Computed values

We ran r2SCAN+rVV10 on GeOS4V3 [P-1] and found that its mean atomic volume is 17.9 Å^3/atom. When Cr2K3P3S12 [P2_1/c] is calculated with r2SCANh, the mean atomic volume is 27.3 Å^3/atom. When Cr2K3P3S12 (P21/c) is measured, the volume is 25.68 Å³/atom (diffraction). When AlCa3N3 [P4/mmm] (ε_[001] = -1%, uniaxial) is calculated with PBEsol, the mean atomic volume is 15.7 Å^3/atom. We ran r2SCAN+rVV10 on AgAuIn2Se2Te2 [C2] and found that its mean atomic volume is 30.2 Å^3/atom. When K2MgTe2 [Ibam] is calculated with r²SCAN, the mean atomic volume is 37.9 Å^3/atom. We ran optB86b-vdW on MgO3Zn2 [Imm2] and found that its mean atomic volume is 12.0 Å^3/atom. When CrS8Ti4 [C2/m] is calculated with r²SCAN, the mean atomic volume is 18.1 Å^3/atom. We ran r2SCAN+U on LiO4VY [Pmc2_1] and found that its mean atomic volume is 10.3 Å^3/atom. We ran r2SCAN+rVV10 on VSeS [R3m] and found that its mean atomic volume is 18.9 Å^3/atom. When NiPt6Ga2 [C2/m] is calculated with r²SCAN, the mean atomic volume is 14.6 Å^3/atom. When Ca2(O2)F2 [P-3m1] is calculated with r2SCAN+rVV10, the mean atomic volume is 13.5 Å^3/atom. When AlBa4O8V [Pc] is calculated with r²SCAN, the mean atomic volume is 16.9 Å^3/atom. We ran vdW-DF-cx on Cu2GeMgTe4 [I-42m] (4 GPa) and found that its mean atomic volume is 27.2 Å^3/atom. When HgO6V2 [C2/m] is calculated with PET-OMat-S (machine-learned potential), the mean atomic volume is 15.6 Å^3/atom. In the lab, HgO6V2 (Pbca) shows a volume of 11.69 Å³/atom (293 K, diffraction). When chalcopyrite As2CdSn (+1.6% equibiaxial strain in (110)) is calculated with r²SCAN, the mean atomic volume is 29.0 Å^3/atom. When β-Ag2Te is calculated with r2SCAN+rVV10, the mean atomic volume is 22.6 Å^3/atom. In experiments on Ag2Te (P21/c), the volume is 22.56 Å³/atom (297 K, diffraction). When moncheite (PtTe2) is calculated with HSEsol, the mean atomic volume is 24.2 Å^3/atom. As measured, it has a volume of 24.43 Å³/atom (diffraction). When NaNp2Rb3Se6 [C2/m] is calculated with r2SCAN+rVV10, the mean atomic volume is 31.0 Å^3/atom. We ran r²SCAN on Ca3PdGa3Si2 [P-62m] and found that its mean atomic volume is 19.8 Å^3/atom. When MoSi2-type Ti2Pd [I4/mmm] (+0.5% uniaxial strain along [001]) is calculated with r²SCAN, the mean atomic volume is 16.0 Å^3/atom. Experiment gives unstrained Ti2Pd (I4/mmm) a volume of 16.00 Å³/atom (diffraction). When BaS3Sn2 [Pm] is calculated with r2SCAN+rVV10, the mean atomic volume is 26.7 Å^3/atom. As measured, BaS3Sn2 (P21/m) has a volume of 26.70 Å³/atom (diffraction). When Cd3Ni [Pm-3m] is calculated with r²SCAN, the mean atomic volume is 17.6 Å^3/atom. When Ba8Sr2Au [C2/m] is calculated with r²SCAN, the mean atomic volume is 60.6 Å^3/atom. We ran PBEsol+D3 on Na2S4SnSr [I-42m] and found that its mean atomic volume is 22.2 Å^3/atom. Measurements on Na2S4SnSr (R3c) find a volume of 24.32 Å³/atom (296 K, diffraction).